Simulation summary

Compound; Theory; m*e along the lightest axis [m0]; Electron effective mass in the heaviest direction [m0]; Conduction-band density of states effective mass [m0]; Vertical energy gap from the conduction band edge to the next band up [eV]; Smallest vertical gap to the next band up among states near the conduction band edge [eV]; Energy separation between the CBM and the opposite-spin conduction band edge [eV]; observed
zirconium nickel stannide half-Heusler; a calculation of effective masses (r2SCAN on HSE06's structure, without spin-orbit coupling); 0.60; 0.60; 1.72; 1.49; 1.43; 0.00; ZrNiSn (F-43m): electron mass 2.9 mₑ (a density-of-states mass, with all three valleys, at 17 K, by angle-resolved photoemission, on a single crystal doped with antimony)